compound & method & unit-cell volume \\
\hline
VH14C5Se2N2O7 (P21, 62 atoms per cell, 100 K, diffraction) & experiment & 602.5 Å³, or 9.72 Å³ per atom \\
BaO2 (tetragonal CaC2 type, I4/mmm, 6 atoms per cell, 298 K) & experiment & 99.74 Å³, or 16.62 Å³ per atom \\
TiPt (Pmma, 4 atoms per cell, powder) & experiment & 61.34 Å³, or 15.33 Å³ per atom \\
ZrO2 (tetragonal, P42/nmc, 6 atoms per cell, high-temperature phase) & experiment & 69.83 Å³, or 11.64 Å³ per atom \\
PbTl2P4O12 (I-4, Z = 2) & experiment & 596.7 Å³, or 15.70 Å³ per atom \\
SbBrO2F6 (P2/c, Z = 2, 100 K, diffraction) & experiment & 306.7 Å³, or 15.33 Å³ per atom \\
NaPb (NaPb type, I41/acd, Z = 32) & experiment & 1987 Å³, or 31.04 Å³ per atom \\
NdFe4As12 (filled skutterudite, Im-3, Z = 2) & experiment & 573.6 Å³, or 16.87 Å³ per atom \\
CsK2ScP2O8 (P-3m1, 14 atoms per cell, 293 K, diffraction) & experiment & 206.1 Å³, or 14.72 Å³ per atom \\
La2O2S (hexagonal, P-3m1, 5 atoms per cell) & experiment & 98.67 Å³, or 19.73 Å³ per atom \\
BN (zincblende, F-43m, 8 atoms per cell, 298 K) & experiment & 47.44 Å³, or 5.93 Å³ per atom \\
MnBiPO5 (P21/c, 32 atoms per cell, diffraction) & experiment & 427.2 Å³, or 13.35 Å³ per atom \\